Simulation summary

the Rh-Zn-Sn compound Rh6Zn5Sn [#65] was studied in r²SCAN (remark: metallic, and in good metals electrons carry most of the heat), where its B/G equals 2.26, its longitudinal sound velocity vL equals 5.39 km s⁻¹, its transverse wave speed cT equals 2.85 km s⁻¹, its vm equals 3.18 km s⁻¹, its Debye temperature equals 395 K and its κL,min equals 1.1 W m⁻¹ K⁻¹.
Experimentally, TaB2 (P6/mmm) has a volume of 8.98 Å³/atom (diffraction). Within AM05, AlB2-type tantalum diboride is found to have an atomic volume of 9.0 Å^3/atom.
Measurements on CoGe2 (face-centered orthorhombic) find a density of 7.5 g/cm³. CoGe2 [Fm-3m] was studied in r²SCAN, where its density equals 7.72 g/cm3, its ΔE vs. competing phases equals 62 meV atom⁻¹, its E_coh equals 4.17 eV/atom and its electronic density of states at the Fermi level N(EF) equals 0.42 per eV per atom.
the Ca-Pd-Pt compound Ca5Pd2Pt [#140] was studied in r²SCAN, where its mean Bader atomic volume of calcium equals 16.1 Å3, its mean Bader atomic volume of palladium equals 35.2 Å3 and its mean Bader atomic volume of platinum equals 52.0 Å3.
Within r²SCAN, the Ti-Cu-Ga compound Ti2CuGa3 [#8] is found to have a stiffness matrix element C11 of 237 GPa, a stiffness matrix element C12 of 95.0 GPa, a stiffness matrix element C13 of 54.0 GPa, a stiffness matrix element C22 of 242 GPa, a stiffness matrix element C23 of 88.9 GPa and a stiffness matrix element C33 of 223 GPa.
Within PBEsol, Mg2CdZnS4 [P3m1] (P3m1 order with 40% unlike pairs) is found to have an atomic volume of 22.2 Å^3/atom.
Within r²SCAN, the Ti3Ir/InAlAs2(001) metal-semiconductor junction is found to have an energy per unit interface area of -0.25 J/m².
Within HSE06, the barium palladium telluride BaPdTe [#109] is found to have a high-frequency dielectric constant of 9.20, an optical refractive index of 3.03, an optical birefringence of 0.268, a reflectance R (hν < Eg) of 0.254 and an electronic polarizability of 15.2 Å³ per formula unit.
Within r²SCAN, the Pd-Ni-Au compound Pd4NiAu [#123] is found to have a wavenumber of the lowest-lying optical phonon at the Brillouin zone centre (negative if imaginary) of 32.82 cm^-1.
Within r2SCAN + spin-orbit coupling, electrons in CsAuSe3 [C2/c] is found to have a Seebeck coefficient at 900 K and a carrier concentration of 1e+18 cm⁻³ of -631 μV/K, a Seebeck coefficient at 900 K and a carrier concentration of 1e+19 cm⁻³ of -439 μV/K, a Seebeck coefficient at 900 K and a carrier concentration of 1e+20 cm⁻³ of -261 μV/K and a Seebeck coefficient at 900 K and a carrier concentration of 1e+21 cm⁻³ of -130 μV/K.
Within r²SCAN, neodymium arsenate (NdAsO4) [#88] is found to have a ⟨q_Bader⟩(Nd) of 2.33 e, a ⟨q_Bader⟩(As) of 2.86 e and a ⟨q_Bader⟩(O) of -1.30 e.
Within r²SCAN, Ag3In [I4/mmm] is found to have an unscreened Drude ħω_p of 7.94 eV, a lowest principal unscreened plasma frequency of 7.63 eV, a plasmonic figure of merit −ε′/ε″ at 633 nm of 1.9, an αs (opaque sample) of 16 %, a luminous transmittance of a 10 nm thick film of 35 % and a hyperbolic window width of 0.00 eV.
Within r2SCAN+rVV10, As2Mo2O12Sr [#14] is found to have a net magnetization of 0.00 Bohr magnetons per atom.
Within PBEsol+SOC, Cu4CoSn2S7 [C2] (remark: not the ground state) is found to have a net magnetization of 0.21 Bohr magnetons per atom.
the holmium uranium oxide Ho2UO6 [#71] was studied in r²SCAN, where its U-site Vzz equals -8.90 ×10²¹ V/m² and its EFG asymmetry parameter η at the U site equals 0.83.
Within r²SCAN, Tl2Sr(CO3)2 [R-3m] is found to have an E_f of -1.76 eV/atom.